DFT results

formula, space group, case, functional, remark, result, experiment
Ca2CuSn, P4/mmm, -, DFT (r2SCAN), -, copper 3d occupation number per atom 9.9; mean energy of the filled copper 3d states measured from the Fermi level -2.73 eV; tin 5s occupation number per atom 1.7; mean energy of the filled tin 5s states measured from the Fermi level -7.07 eV; tin 5p occupation number per atom 3.5; mean energy of the filled tin 5p states measured from the Fermi level -1.93 eV, -
BaPbTi2O6, No. 107, -, DFT (r2SCAN), -, average volume per atom 13 Å³ per atom, -
1L-phosphorene contacted by NiSi2 (111), -, -, r2SCAN+rVV10, the sheet didn't stay whole, rigid work of separation 0.744 J m-2; vertical distance between the monolayer and the surface 2.546 Å; WF of the contact 4.569 eV; vacuum level shift on adding the 2D layer -0.015 eV, -
CsBeAsO4, No. 33, -, DFT (r2SCAN), -, C44 46.5 GPa; C55 24.6 GPa; C66 42.4 GPa, -
ScHfZr2N, No. 123, -, DFT (r2SCAN), -, absorption cross section per unit volume of a small sphere in water from 400 to 700 nm 15 μm²/μm³; absorption cross section per unit volume of a small sphere in water from 700 to 1350 nm 7.1 μm²/μm³, -
Sr2AgSb, No. 225, -, r2SCAN+rVV10, -, net magnetization 0.0 μB/atom, -
Cu2Zn7, No. 162, -, DFT (r2SCAN), "metallic, and in good metals electrons carry most of the heat", bulk/shear modulus ratio 3.56; speed of longitudinal sound waves 4.27 km/s; transverse speed of sound 1.93 km/s; Debye-averaged speed of sound 2.18 km/s; θ_Debye 274 K; amorphous limit of the lattice thermal conductivity 0.81 W/(m·K), -
Sr2Sc2O5, No. 123, "uniaxial strain ∥ [100]: -3%, transverse dimensions constant", mBJ, -, harmonic mean of the directional hole effective masses 1.317 m_0, -
In8Bi, I4/mmm, -, DFT (r2SCAN), -, L* (CIELAB colour) 94; color coordinate a* 1; b* value 1; chroma in the CIE L*a*b* colour space 1, -
Ca2LuNbO6, P21/c, at 600 K, DFT (r2SCAN), -, phonon frequency below which 50% of the heat is carried for a grain size of 100 nm 69 1/cm; phonon frequency below which 90% of the heat is carried for a grain size of 100 nm 287 1/cm, -
"largely disordered MgNb on an a-HfO2 substrate, interfacial oxygen 4.5 nm⁻²", -, -, DFT (r2SCAN), a learned potential made the glass, "Φm,vac (separated metal slab) 3.699 eV", -
Ti3Te2, No. 139, -, r2SCAN+rVV10, -, average imaginary part of the interband relative permittivity (800–2500 nm) 19, -
FrRhF4, No. 15, -, DFT (r2SCAN), -, Vzz at the Fr nucleus -1.84 ×10²¹ V/m²; francium electric field gradient (EFG) asymmetry parameter 0.87; Vzz at the Rh nucleus -13.0 ×10²¹ V/m²; rhodium electric field gradient (EFG) asymmetry parameter 0.01, -
InV2O6, P-1, -, DFT (r2SCAN), -, volumetric mass density 5.05 g/cm³; ΔE vs. competing phases 37 meV/atom; E_coh 5.56 eV per atom, -
Co5Ir4, No. 139, -, DFT (r2SCAN), -, absorption cross section per unit volume of a small sphere in water from 400 to 700 nm 10 μm²/μm³; absorption cross section per unit volume of a small sphere in water from 700 to 1350 nm 2.8 μm²/μm³, -
YScSe3, No. 12, native Y interstitial (Y_i), r2SCAN+rVV10 with HSE06 band edges, further charges may be stable, (3+/2+) CTL above the VBM 1.30 eV; (3+/2+) CTL below the CBM 0.14 eV, -
amorphous Si91Zr9 oxynitride with 39% N, -, -, r2SCAN with HSE06's shift, a learned potential made the glass, calculated E_Tauc 4.095 eV; n(633 nm) 1.752, -
Zr3Fe2Ni, No. 139, -, DFT (PBEsol), -, net magnetization 0.0 μB/atom, -
MoCo8, No. 139, -, DFT (r2SCAN), -, real part of the dielectric function at 633 nm -3.5; ε2 at 633 nm 34, -
rubidium pentahydrogen bis(phosphate), No. 15, electrons in the conduction band, r2SCAN+SOC, -, (S²σ/τ)_max at T = 300 K 3.0 ×10¹⁰ W/(m K² s); (S²σ/τ)_max at T = 600 K 8.4 ×10¹⁰ W/(m K² s); (S²σ/τ)_max at T = 900 K 15 ×10¹⁰ W/(m K² s), -
amorphous hafnium silicon magnesium oxide (Hf0.74Si0.18Mg0.08O1.92), -, -, r2SCAN+rVV10, a learned potential made the glass, "cv (harmonic, 500 K) 0.374 kJ/(kg K); cv (harmonic, 600 K) 0.389 kJ/(kg K)", -
Sc2ZrP3, No. 62, -, DFT (r2SCAN), -, Fermi-level DOS projected onto Sc 3d orbitals (per eV per Sc atom) 0.25; Fermi-level DOS projected onto Zr 4d orbitals (per eV per Zr atom) 0.52; Fermi-level DOS projected onto P 3p orbitals (per eV per P atom) 0.086, -
Dy6Pt2O, P21/c, -, DFT (r2SCAN), 4f moments left out; the magnetic order is undecided, largest local moment 0.02 μ_B; magnetic polarization J 0.03 T; absolute spin polarisation at the Fermi level 2 %, -
UPdAs2, No. 129, -, DFT (PBEsol), -, electronic DOS in a window of about ±0.2 eV centered on the Fermi energy 1.454 states/eV per atom; spin polarization near the Fermi level 77.02 %; largest single-site spin moment (m_max) 1.214 μ_B, "ordered moment 1.69 μB (for U, 8.7 K, neutron diffraction)"